Computed values

[r2SCAN] orthorhombic IrLaO3 (Pnma), at T = 300 K: phonon frequency below which 50% of the heat is carried = 62 cm-1, phonon frequency below which 90% of the heat is carried = 169 cm-1
[r2SCAN] rhombohedral InAuAgBa (R3m): mean atoms-in-molecules (AIM) charge on Ba = 1.31 e, mean atoms-in-molecules (AIM) charge on Ag = -0.46 e, mean atoms-in-molecules (AIM) charge on Au = -1.02 e, mean atoms-in-molecules (AIM) charge on In = 0.17 e
[r2SCAN] rhombohedral Al3FeZr2 (R-3m): magnetic moment = 0.28 μB/atom
[PBE+U] tetragonal MnNa2Ge2Se6 (I4/mcm): unit-cell edge length a = 7.980 Å, c-axis length = 19.438 Å [experiment: a = 7.772, c = 19.077 Å (153 K, diffraction)]
[r2SCAN] tetragonal ZrSrO3 (P4/mbm): ω_LO,max = 740 cm-1
[HSE06] orthorhombic WSc6N8 (Fmm2): calculated minimum direct band gap = 1.55 eV
[HSE06] (100) orthorhombic CaSrSi surface (Pnma), Sr-terminated, with Ca beneath, from the bulk band edges: surface EA = 1.48 eV
[r2SCAN + SOC] scheelite-type NaIO4: energy separation of the spin-split valence bands = 0.00 meV, linear spin-splitting coefficient for holes = 0.00 eV Å, magnitude of the conduction-band spin splitting = 0.00 meV, spin-splitting strength α in the conduction band = 0.00 eV Å
[r2SCAN] CaLaMgZn (P4mm): C11 = 45.1 GPa, C12 = 25.9 GPa, C13 = 30.2 GPa, C33 = 38.3 GPa, C44 = 28.0 GPa, C66 = 28.7 GPa
[HSE06] (100) filled skutterudite Ru4CeP12 surface, CeP4-terminated, with 4 P beneath, from the bulk band edges: surface ionization potential (IP) = 4.83 eV
[r2SCAN] tetragonal GaAuMg2La (I4mm): unscreened Drude plasma frequency ħω_p = 4.48 eV, smallest principal value of unscreened ħω_p = 4.32 eV, lowest-energy plasmon = 11.59 eV, localised surface plasmon Q factor (−ε_1/ε_2) for 633 nm light = 0.50, solar absorptance α_s (opaque) = 36 %, visible transmittance T_vis at a film thickness of 10 nm = 27 %
[r2SCAN+U] monoclinic AlCoY2O6 (P21/c): effective mass of electrons along the crystallographic b axis = 2.8 m_e, CB effective mass m_e* at 13° from the a* direction = 4.3 m_e, electron m* at 13° relative to the c axis = 4.5 m_e
[r2SCAN] monoclinic NiCoZr4P2 (Pm): minimum Ni–P interatomic distance = 2.30 Å, minimum Co–P interatomic distance = 2.34 Å, minimum Zr–Co interatomic distance = 2.62 Å, minimum Zr–Ni interatomic distance = 2.68 Å
[PBEsol+DMFT] (010) orthorhombic MnSbS2Cl surface (Pnma), film 3.8 angstroms in thickness (remark: not the ground state): maximum long-time d-shell magnetic moment in the paramagnetic phase = 4.845 μ_B, largest unscreened (instantaneous) d-shell local moment = 4.861 μ_B
[r2SCAN] yttrium aluminium monoclinic (Al2Y4O9), at T = 600 K: 50% quantile of the κ_L-weighted phonon frequency distribution for a 100 nm grain size = 48 cm-1, 90% quantile of the κ_L-weighted phonon frequency distribution for a 100 nm grain size = 383 cm-1
[r2SCAN+U] triclinic MnCuO3 (P-1): magnetic moment = 0.40 μB/atom
[r2SCAN] (011) orthorhombic Rh2SrO4 surface (Pmmn), terminated by half a plane of O, with Sr beneath, from the bulk band edges: surface EA = 2.84 eV
[r2SCAN+rVV10] P-3m1 MgCl2(0001) on I41/amd NbBO4(100): work of separation = 0.254 J/m^2, minimum interfacial distance = 3.12 Å, interfacial dipole energy = -0.0430 eV
[r2SCAN] (Cr0.75Nb0.25)2GaC (P63/mmc), statistically disordered mixed crystal: average Cr–C bond length = 2.02 Å, average Nb–C bond length = 2.14 Å
[HSE06] Sr3Cr(BO3)3 (R-3): magnitude of the largest Cr magnetic moment within atomic spheres = 2.53 μ_B
[HSE06] tetragonal CdBaAsF (P4/nmm), +1.5% [001] uniaxial strain, lateral dimensions fixed: calculated E_g^dir = 1.733 eV, directionally averaged hole effective mass (harmonic mean) = 0.415 m_e
[r2SCAN+rVV10] orthorhombic PtZr3C (Cmcm): magnetic moment = 0.00 μB/atom
[r2SCAN] orthorhombic RhMg4 (Pbam): interband part of Im ε(ω) at a photon energy of 0.5 eV = 54, interband part of Im ε(ω) at a photon energy of 0.75 eV = 35, interband part of Im ε(ω) at a photon energy of 1 eV = 27, interband part of Im ε(ω) at a photon energy of 1.25 eV = 14, interband part of Im ε(ω) at a photon energy of 1.5 eV = 13, interband part of Im ε(ω) at a photon energy of 2 eV = 14
[r2SCAN] monoclinic AgAsO2 (C2): C44 = 19.8 GPa, C55 = 14.8 GPa, C66 = 19.0 GPa, C15 = 13.8 GPa, C25 = 2.6 GPa, C35 = 0.1 GPa
[r2SCAN] monoclinic Ga6MnHf2 (C2/m): ω_p = 3.48 eV, root mean square (RMS) electron velocity on the Fermi surface = 4.77 ×10⁵ m/s, product of electrical resistivity ρ and carrier mean free path λ = 20.8 ×10⁻¹⁶ Ω m², minimum plasma frequency = 3.15 eV, highest plasma frequency ω_p in any direction = 3.84 eV, ρ × λ (best axis) = 18.0 ×10⁻¹⁶ Ω m²
[r2SCAN+U] monoclinic NiP4O12 (C2/c): N_v at 300 K = 2.6e+20 per cm³, splitting between the top valence band and the next same-spin band = 0.02 eV, energy offset to the valence-band maximum of the other spin channel = 0.37 eV
[HSE06] Ti2Ni3Cu3 (R32), neutral Ni-on-Ti antisite, 32-atom cell, from the pure elements (remark: doubtful: it includes the strain energy of another functional's geometry): ΔE_f = 2.45 eV
[r2SCAN] tetragonal AgIrTi4 (P4/mmm): reflectance at 450 nm = 59 %, reflectance at 550 nm = 59 %, reflectance at 633 nm = 56 %, reflectance at 650 nm = 58 %
[LDA] tetragonal IrMo2Si3 (P4/mmm): average DOS within approximately ±0.2 eV of the Fermi level = 0.618 states/eV per atom
[r2SCAN+rVV10] C12H14N4O4Zn (C2/c): C11 = 18.7 GPa, C12 = 13.4 GPa, C13 = 13.1 GPa, C22 = 23.8 GPa, C23 = 20.7 GPa, C33 = 25.0 GPa
[HSE06] orthorhombic Pd3Fr2Te4 (Fmmm): calculated minimum direct band gap = 1.50 eV, calculated SOC-corrected band gap = 1.19 eV, calculated lowest direct bandgap including spin-orbit interaction = 1.46 eV
[r2SCAN] kukharenkoite-(La) (Ba2LaC3O9F), at T = 300 K: lattice thermal conductivity κ_L in the a direction = 1.5 W/m-K, lattice contribution to the b-axis thermal conductivity = 1.7 W/m-K, c-axis phonon thermal conductivity k_ph = 1.4 W/m-K